DFT results

crystal; space group; case; functional; γ [mJ/(mol K²)]; measured
orthorhombic HfVGe; Fmmm; -; PBEsol+DMFT; 4.725; -
cubic BaTiIrGa; F-43m; -; PBEsol+DMFT; 1.596; -
cubic VRh7; Fm-3m; -; PBEsol+DMFT; 23.144; -
orthorhombic MoW2Ni3P3; Amm2; -; PBEsol+DMFT; 20.574; -
tetragonal LaCoIn2Bi; P4/mmm; -; PBEsol+DMFT; 11.395; -
rhombohedral Ni5AuSn6; R-3; biaxial ε_∥ = -1.5%, (0001) plane; PBEsol+DMFT; 15.78; -
D019 Fe3Sn; P63/mmc; -; PBEsol+DMFT; 186.24; -
hexagonal Cr3N; P6_322; -; PBEsol+DMFT; 12.864; -
GeMoSe3Te; Pm; -; PBEsol+DMFT; 9.198; -
tetragonal titanium monoaluminide (TiAl); I4_1/amd; (001) face, 6.6 Å thick film; PBEsol+DMFT; 5.876; -
tetragonal CoPdP; P4/nmm; -; PBEsol+DMFT; 1.758; -
SrRu2As2; I4/mmm; -; PBEsol+DMFT; 4.445; Sommerfeld coefficient = 4.1 mJ/(mol K²) (below 8 K, from the heat capacity, on a polycrystal)
rhombohedral Cd2RhAl3; R-3m; at a pressure of 10 GPa; PBEsol+DMFT; 4.686; -
monoclinic Ir2Co8NiRh; C2; -; PBEsol+DMFT; 118.01; -
monoclinic CoGeSTe; Cm; constrained to the SnGeSTe lattice; PBEsol+DMFT; 41.72; -
VHf2Se6; P-31m; -; PBEsol+DMFT; 48.807; -